Computed values

When ordered Sr₀.₅Ca₀.₅Si₂ [I4̄m2] is calculated with r2SCAN, the absolute value of the nuclear quadrupole coupling constant of calcium is 0.465 MHz and the highest nuclear quadrupole resonance frequency of calcium is 0.100 MHz.
We ran HSE06+SOC on hole transport in La₂NCl₃ [Ibam] and found that its Seebeck coefficient α for a doping density of 1e+18/cm³ at 900 K is 813 μV K⁻¹, its Seebeck coefficient α for a doping density of 1e+19/cm³ at 900 K is 615 μV K⁻¹, its Seebeck coefficient α for a doping density of 1e+20/cm³ at 900 K is 417 μV K⁻¹ and its Seebeck coefficient α for a doping density of 1e+21/cm³ at 900 K is 224 μV K⁻¹.
We ran r2SCAN on Sr3Pt2Sn4 [C2/m] and found that its V/N is 27.8 A^3/atom.
We ran r2SCAN on D03 Fe₃Ge and found that its largest atomic magnetic moment is 2.71 μB, its magnetisation μ0M is 1.76 T, its magnitude of the spin polarisation of the Fermi-level density of states is 47 % and its energy change from FM to the most stable non-FM ordering is 96 meV per magnetic atom. In experiments on it, the saturation moment per atom is 1.323 μB (saturation magnetisation). In experiments on Fe3Ge (Pm-3m), the ordered moment is 2.2 μB (for Fe, magnetization and Mossbauer spectroscopy).
We ran PBEsol on ordered SrSe₀.₂₅S₀.₇₅ [Cmmm] and found that its E_form is -2.15 eV/atom.
When TiV₃Co₂AlB₁₂ [Imm2] (compare: mixture) is calculated with LDA against the same mixture relaxed again, the formation energy with respect to competing phases (LDA) is 20 meV atom⁻¹.
We ran r2SCAN on PtCu3 [Pm-3m] (at 600 K) and found that its cubic force at classical thermal amplitudes (% of harmonic) is 27, its percentage contribution of four-phonon processes to the scattering of heat-carrying phonons is 15 and its percentage of κ_lat carried by phonon coherences is 6.
We ran r2SCAN+rVV10 shifted to the HSE06 gap on KAgUTe₃ [Cmcm] and found that its calculated onset–gap separation (E_onset − E_gap) is 0.47 eV, its direct absorption edge (α = 10 μm⁻¹) is 2.04 eV, its linear absorption coefficient (direct transitions, 589 nm) is 13 per μm and its photovoltaic efficiency limit of a 0.5 μm film from direct optical transitions is 18.1 %.
We ran PBEsol on tetragonal zircon bismuth orthovanadate [I4₁/amd] (under biaxial strain of -0.8% in the (100) plane) and found that its directionally averaged hole effective mass (harmonic mean) is 0.728 mₑ, its E_strain is 1.893 meV atom⁻¹ and its avg. in-plane stress (+ = tension) is -2.409 GPa.
We ran r2SCAN+rVV10 on Ag₄Sn₃Se₈ [R3̄m] and found that its u_rms of Ag along c at 298 K is 0.126 Å, its r.m.s. amplitude of thermal vibration of Ag transverse to the c-axis at T = 298 K is 0.180 Å, its u_rms of Sn along c at 298 K is 0.146 Å, its r.m.s. amplitude of thermal vibration of Sn transverse to the c-axis at T = 298 K is 0.115 Å, its u_rms of Se along c at 298 K is 0.133 Å and its r.m.s. amplitude of thermal vibration of Se transverse to the c-axis at T = 298 K is 0.124 Å.
We ran r2SCAN with HSE06 band edges on a Zr/InP(001) stack (remark: this method failed a lab check: a barrier's change between two contacts on one III–V crystal; this method failed a lab check: a barrier's change between two nitrides or other such compounds on Si or Ge) and found that its n-type Schottky barrier is 0.32 eV and its p-type Schottky barrier is 1.02 eV.
When Ta₂NbIr₃ [Imma] is calculated with r2SCAN, the Bader partial charge averaged over Ta sites is 1.43 e, the Bader partial charge averaged over Nb sites is 1.10 e and the Bader partial charge averaged over Ir sites is -1.32 e.
We ran r2SCAN on KCa(CO3)F [P-6m2] and found that its calculated smallest valence-to-conduction band separation at the same k-point is 4.97 eV.
We ran r2SCAN+rVV10 on Rb₂YBiSe₄ [P2/m] and found that its distance to the convex hull is 0.0 meV atom⁻¹, its atomization energy per atom is 3.90 eV/atom, its calculated density is 5.27 g/cc and its formation energy with SOC is -1.440 eV/atom.
When YCoGa [Pnma] is calculated with r2SCAN, the EFG Vzz (Ga) is 4.66 ×10²¹ V/m², the Ga-site field-gradient asymmetry parameter is 0.14, the absolute value of the nuclear quadrupole coupling constant of gallium is 19.3 MHz and the highest nuclear quadrupole resonance frequency of gallium is 9.66 MHz.
When Ba₂Ir₂Ge₂B [C2/m] is calculated with r2SCAN, the Ba 5d PDOS at EF (states/eV/Ba atom) is 0.33, the Ir 5d PDOS at EF (states/eV/Ir atom) is 0.30, the Ge 4s PDOS at EF (states/eV/Ge atom) is 0.012, the Ge 4p PDOS at EF (states/eV/Ge atom) is 0.31 and the B 2p PDOS at EF (states/eV/B atom) is 0.16.
When Rh₃Fe [P6₃/mmc] is calculated with r2SCAN, the magnetic moment is 1.05 μB per atom.
When ordered K₀.₈₇₅Na₀.₁₂₅NbO₂F₂ [P1] is calculated with r2SCANh, of the electrons alone, at long wavelengths, the linear birefringence is 0.211 and the index of refraction (n) is 1.728.
When TaPd₈ [I4/mmm] is calculated with EAM (force field), the bulk modulus B0 is 169 GPa.
We ran PBEsol on Zr₆NiIn₂ [P6̄2m] and found that its V/N is 20.9 A^3/atom.
When TiMnPt₂ [P4/mmm] is calculated with r2SCAN, the magnetisation μ0M is 0.57 T and the spin polarization of the density of states at the Fermi level is -93 %.
When ScAg₂Zn₂ [Cm] is calculated with r2SCAN, the volume-specific absorption cross-section σ_abs/V of a small sphere in H₂O (400–700 nm) is 17 μm²/μm³ and the volume-specific absorption cross-section σ_abs/V of a small sphere in H₂O (700–1350 nm) is 4.5 μm²/μm³.
When the 237Np Mössbauer spectrum of K2Tl3NpO6 [C2/m] is calculated with r2SCAN, the Np isomer shift relative to NpAl₂ is -81 mm/s, the Np quadrupole interaction eQV_zz is -65.11 mm/s, the EFG Vzz (Np) is -33.3 ×10²¹ V/m² and the Np-site field-gradient asymmetry parameter is 0.10.
We ran HSE06 on Tl₂CdSnSe₄ [I4̄2m] and found that its E_form is -0.53 eV/atom.
When rutile stannic oxide [P4₂/mnm] (under uniaxial strain of -0.8% in the [110] direction) is calculated with PET-OMat-S (machine-learned potential), the lowest zone-centre optic mode frequency (negative when imaginary) is 15.93 cm-1.
When NbRuGa [P63/mmc] is calculated with r2SCAN, the V/N is 15.1 A^3/atom.
We ran r2SCAN+rVV10 on Cs₂RbSeF [P4/mmm] and found that its density of states effective mass for electrons is 0.33 mₑ, its NC (300 K) is 4.7e+18 cm^-3, its CB1–CB2 separation is 0.66 eV, its hole effective mass is 1.2 mₑ, its hole density-of-states effective mass is 1.2 mₑ and its Nv at 300 K is 3.3e+19 cm^-3.
We ran r2SCAN on Cu₂MnSn [Fm3̄m] and found that its N(EF) is 0.25 per eV per atom.
We ran r2SCAN on ordered SrMg₀.₂Zn₀.₈ [P4/mmm] and found that its V/N is 30.7 A^3/atom.
We ran r2SCAN with HSE06 band edges on Cr_{Cd} in CsRb₂CdH₅ [I4/mcm] and found that its (+/0) defect level above the top of the valence band is 0.47 eV, its (+/0) defect level below the bottom of the conduction band is 3.32 eV, its (0/-) defect level above the top of the valence band is 2.49 eV and its (0/-) defect level below the bottom of the conduction band is 1.30 eV.
When a nearest-neighbor Sb_{Ge}–Sn_{Ge} pair in germanium-I is calculated with HSE06, the association energy for Sb_{Ge}• + Sn_{Ge}× → (Sb_{Ge}–Sn_{Ge})• (energy released on pairing) is 0.00 eV.
We ran r2SCAN+U on Ba₈ZnNi₇F₃₂ [P1] and found that its bulk modulus B0 is 63 GPa.